DFT results

At the PBEsol level, SnSiF6 (No. 1) shows a ΔHf of -2.83 eV/atom.

At the r2SCAN+rVV10 level, Tl4NaO2I (No. 2) shows a ΔHf of -0.80 eV/atom.

According to MACE-MPA-0 (machine-learned potential), Sn2TiSiO8 (No. 12) has a GH of 109.6 GPa, a Young's modulus (Voigt–Reuss–Hill average) of 278.5 GPa, a Poisson's ratio νH in the Hill approximation of 0.270, a longitudinal wave speed cL in a polycrystal of 7.870 km s⁻¹, a transverse sound velocity vt of the polycrystalline aggregate of 4.417 km s⁻¹ and a ΘD (elastic) of 660.7 K.

At the r²SCAN level, EuCdSi (P63/mmc) shows a cell volume per atom of 24.5 Å³/atom.

At the r²SCAN level, MnFeO4H2 (No. 4) shows a ρ of 4.42 g/cm³, an energy relative to competing phases of 9 meV per atom and a crystal binding energy relative to isolated atoms of 4.56 eV/atom.

At the PBE level, OsTa2 (No. 63) shows a ρ of 18.22 g/cm³, an energy relative to competing phases of 45 meV per atom, a crystal binding energy relative to isolated atoms of 8.51 eV/atom and a D(EF) of 0.59 per eV per atom.

According to r²SCAN, CsTe (No. 71) has a ρ of 3.65 g/cm³, an energy relative to competing phases of 31 meV per atom and a crystal binding energy relative to isolated atoms of 2.53 eV/atom.

At the r²SCAN level, RuNiSe4 (No. 14) shows a maximum magnetic moment on an individual atom of 1.17 μ_B, a magnetization of 0.00 T and a ferromagnetic stabilization energy relative to the lowest competing magnetic order of -79 meV per magnetic atom.

At the r²SCAN level, AuLiK4 (No. 129) (no spin) shows a ρ of 1.83 g/cm³, a crystal binding energy relative to isolated atoms of 1.54 eV/atom and a D(EF) of 0.573 per eV per atom.

According to PBEsol, BeO (No. 225) has a cell volume per atom of 5.9 Å³/atom. In experiments on BeO (P63mc), the volume is 6.90 Å³/atom (diffraction).

At the GW (G₀W₀@PBEsol) level, Li2ZrN2 (P-3m1) (+0.8% biaxial strain in the (0001) plane) shows a calculated E_gap of 2.71 eV.

According to SCAN, alpha-cristobalite SiO2 (No. 92) (remark: doubtful: it includes the strain energy of another functional's geometry) has a ΔHf of -3.06 eV/atom. Experimentally, it has a formation enthalpy of -909 kJ/mol (α-cristobalite, 298 K).